DFT-r2SCAN gives Ni2FeSe4 [I-42m, tetragonal] (remark: the magnetic order is undecided) a net moment of 0.00 μB per atom.
VASP (PBEsol with hybrid band edges) gives InP with 10^17 cadmium dopant atoms per cubic centimetre, synthesized at 900 °C with the anion share set to 0 a log10 of the holes per cm³ of 16.98, a log10 of the compensating charge per cm³ of 14.28 and a supersaturation of -0.715 eV.
DFT-r2SCAN gives LaCoSi3 [I4mm, tetragonal] a plasma energy in r2SCAN of 3.84 eV, a resistivity at 300 K of a square wire 8 nm wide in r2SCAN of 44.3 μΩ cm, a phonon-limited resistivity at 77 K by Ziman's formula in r2SCAN of 2.81 μΩ cm, a rise of the phonon-limited resistivity with temperature at 300 K of 0.40 % per K, a Drude lifetime of the electrons at 300 K in r2SCAN of 11.9 fs and a ratio of the highest to the lowest resistivity by direction in r2SCAN of 1.21.
PET-OMAD-S (machine-learned potential) gives CdZnTe2 [P-4m2] a bulk modulus of 43 GPa.
When Ba2InSbSe5 (Cmc21) is measured, the band gap is 1.92 eV (powder). DD-r2SCANH with spin-orbit coupling gives Ba2InSbSe5 [Cmc2_1, orthorhombic] a calculated band gap of 1.71 eV.
the learned potential PET-MAD, at its own relaxed structure and not DFT's predicts that La3SbO4Br [R3m, rhombohedral] has a volume in a learned potential, at its own relaxed structure of 21.29 Å³ per atom, a formation energy in a learned potential, at its own relaxed structures of -3.100 eV per atom and an energy above rivals in a learned potential, at its own relaxed structures of 53 meV per atom.
In the lab, Pd2Si (P-62m) shows a formation enthalpy of -240.2 kJ/mol. MACE-MPA-0 (machine-learned potential) predicts that Pd2Si [Fm-3m] has an energy of formation of -0.63 eV per atom.
DFT-r2SCAN predicts that Cs2TiSiO5 [C2, monoclinic] has an energy of formation of -2.78 eV per atom.
Experimentally, unstrained ZnO (P63mc) has a thermal conductivity of 54 W/(m K) (single crystal, along c, 300 K). Experimentally, unstrained ZnO (wurtzite, P63mc) has a thermal conductivity of 54 W/(m K) (approximate value) and a thermal conductivity of 60 W/(m K) (in the basal plane). PET-OMAD-S (machine-learned potential) predicts that zinc-blende ZnO (+4.5% isotropic strain within the (111) plane) has a mean lattice thermal conductivity at 300 K of 36.07 W/(m K), a lattice thermal conductivity across the c axis at 300 K of 38.08 W/(m K), a lattice thermal conductivity along the c axis at 300 K of 32.06 W/(m K) and a mean lattice thermal conductivity at 300 K with a single isotope of each element of 38.16 W/(m K).
DFT-r2SCAN gives Os2SbAsTe2 [P2_1, monoclinic] a net moment of 0.00 μB per atom.
r2SCAN+U+rVV10 gives KNaMn2O4 [P2_1, monoclinic] a largest atomic moment of 3.32 μB, a magnetisation of 0.00 T and a lead of parallel spins over the best other order of -42 meV per magnetic atom.
DFT-r2SCAN predicts that tetragonal spinel Zn2GeO4 has an electronic permittivity by r2SCAN of 3.94.